{"formula": "gallium(III) selenite", "sg": "P63/m", "xc": "r2SCAN", "remark": "without LO-TO splitting", "highest zone-center phonon frequency [cm⁻¹]": 840}
{"formula": "AgNiAl2", "sg": "Pmma", "xc": "PET-OMat-S (machine-learned potential)", "remark": "without LO-TO splitting", "highest zone-center phonon frequency [cm⁻¹]": 324}
{"formula": "ZnIn2Se4", "sg": "P-42m", "xc": "PBEsol", "remark": "without LO-TO splitting", "highest zone-center phonon frequency [cm⁻¹]": 211}
{"formula": "MgScCu2", "sg": "Fm-3m", "case": "(111) plane strained biaxially by +2%", "xc": "PBEsol", "remark": "without LO-TO splitting", "highest zone-center phonon frequency [cm⁻¹]": 279}
{"formula": "PbF4", "sg": "I4/mmm", "xc": "r2SCAN+rVV10", "remark": "without LO-TO splitting", "highest zone-center phonon frequency [cm⁻¹]": 603}
{"formula": "CdGa4P4Se", "sg": "R3m", "case": "-1% strain applied along the [0001] axis", "xc": "r2SCAN", "remark": "without LO-TO splitting", "highest zone-center phonon frequency [cm⁻¹]": 379}
{"formula": "CdInNO", "sg": "Pmc21", "case": "constrained to the ZnInNO lattice", "xc": "r2SCAN", "remark": "without LO-TO splitting", "highest zone-center phonon frequency [cm⁻¹]": 689}
{"formula": "ZrIr2Li", "sg": "P4/mmm", "xc": "HSE06", "remark": "without LO-TO splitting", "highest zone-center phonon frequency [cm⁻¹]": 460}
{"formula": "SrZnGaN", "sg": "P4/nmm", "xc": "PET-MAD-S 1.6 (machine-learned potential)", "remark": "without LO-TO splitting", "highest zone-center phonon frequency [cm⁻¹]": 736}
{"formula": "SrZrP2O8", "sg": "P-3m1", "xc": "HSE06", "remark": "without LO-TO splitting", "highest zone-center phonon frequency [cm⁻¹]": 1234}
{"formula": "In2CoNiSb2", "sg": "R3m", "case": "(10-10) plane strained biaxially by -1%", "xc": "PBEsol", "remark": "without LO-TO splitting", "highest zone-center phonon frequency [cm⁻¹]": 207}
{"formula": "AgTlI4", "sg": "I-4", "case": "at 3 GPa", "xc": "r2SCAN", "remark": "without LO-TO splitting", "highest zone-center phonon frequency [cm⁻¹]": 152}
{"formula": "nickel diphosphide", "sg": "Pnnm", "xc": "PET-OMAD-S (machine-learned potential)", "remark": "without LO-TO splitting", "highest zone-center phonon frequency [cm⁻¹]": 444}
{"formula": "La3ScS6", "sg": "Pnnm", "xc": "r2SCAN", "remark": "without LO-TO splitting", "highest zone-center phonon frequency [cm⁻¹]": 384}
{"formula": "Mo5CuAl2", "sg": "P-4m2", "xc": "EAM (force field)", "remark": "without LO-TO splitting", "highest zone-center phonon frequency [cm⁻¹]": 315}
{"formula": "Ta7Cr", "sg": "Cmmm", "xc": "SevenNet-l3i5 (machine-learned potential)", "remark": "without LO-TO splitting", "highest zone-center phonon frequency [cm⁻¹]": 211}
{"formula": "rocksalt cadmium(II) sulfide", "sg": "Fm-3m", "case": "+1.5% strain applied along the [001] axis", "measured": "CdS (F-43m): highest zone-centre phonon = 246 cm⁻¹ (film, 4.1 nm, 100 K, in situ resonant Raman)", "xc": "r2SCAN", "remark": "without LO-TO splitting", "highest zone-center phonon frequency [cm⁻¹]": 148}
{"formula": "MgIn2HfO6", "sg": "R3", "case": "-4.5% uniaxial strain along [11-20]", "xc": "HSE06", "remark": "without LO-TO splitting", "highest zone-center phonon frequency [cm⁻¹]": 690}
{"formula": "Ir2CdGa", "sg": "P4/mmm", "xc": "MACE-MPA-0 (machine-learned potential)", "remark": "doubtful: it relaxed to a cell whose proportions differ from the given one's by over 8%; without LO-TO splitting", "highest zone-center phonon frequency [cm⁻¹]": 181}
{"formula": "VCrMo2C2N2", "sg": "P-3m1", "xc": "MACE-MPA-0 (machine-learned potential)", "remark": "without LO-TO splitting", "highest zone-center phonon frequency [cm⁻¹]": 636}
{"formula": "WMo2Cr", "sg": "F-43m", "case": "-2.25% biaxial strain in the (001) plane, other dimensions held", "xc": "MACE-MPA-0 (machine-learned potential)", "remark": "without LO-TO splitting", "highest zone-center phonon frequency [cm⁻¹]": 292}
{"formula": "Cs5AuBr4", "sg": "I4/mmm", "xc": "r2SCAN+rVV10", "remark": "without LO-TO splitting", "highest zone-center phonon frequency [cm⁻¹]": 96}
{"formula": "Zr3Mg2", "sg": "R-3m", "case": "constrained to the Ti3Mg2 lattice", "xc": "MACE-MPA-0 (machine-learned potential)", "remark": "without LO-TO splitting", "highest zone-center phonon frequency [cm⁻¹]": 326}
{"formula": "SrPt3Sn2", "sg": "P6/mmm", "xc": "PBEsol", "remark": "without LO-TO splitting", "highest zone-center phonon frequency [cm⁻¹]": 203}
{"formula": "disodium disilicate", "sg": "Pbcn", "xc": "r2SCAN", "remark": "without LO-TO splitting", "highest zone-center phonon frequency [cm⁻¹]": 1245}
{"formula": "Cu2WTe4", "sg": "I-42m", "xc": "r2SCAN+rVV10", "remark": "without LO-TO splitting", "highest zone-center phonon frequency [cm⁻¹]": 246}
{"formula": "BaCF", "sg": "C2/m", "xc": "r2SCAN", "remark": "without LO-TO splitting", "highest zone-center phonon frequency [cm⁻¹]": 1906}
{"formula": "Ag2InGaTe4", "sg": "I-4", "case": "under 2 GPa", "xc": "HSE06", "remark": "without LO-TO splitting", "highest zone-center phonon frequency [cm⁻¹]": 210}
{"formula": "Zr2TaNbGe2", "sg": "Immm", "xc": "PBEsol", "remark": "without LO-TO splitting", "highest zone-center phonon frequency [cm⁻¹]": 272}
{"formula": "Si3Te4", "sg": "R-3m", "xc": "r2SCAN+rVV10", "remark": "without LO-TO splitting", "highest zone-center phonon frequency [cm⁻¹]": 323}
{"formula": "NaLaOsH6", "sg": "F-43m", "xc": "PBEsol", "remark": "without LO-TO splitting", "highest zone-center phonon frequency [cm⁻¹]": 1915}
{"formula": "Ca2MnRhO6", "sg": "P21/m", "xc": "r2SCAN+U", "remark": "without LO-TO splitting", "highest zone-center phonon frequency [cm⁻¹]": 638}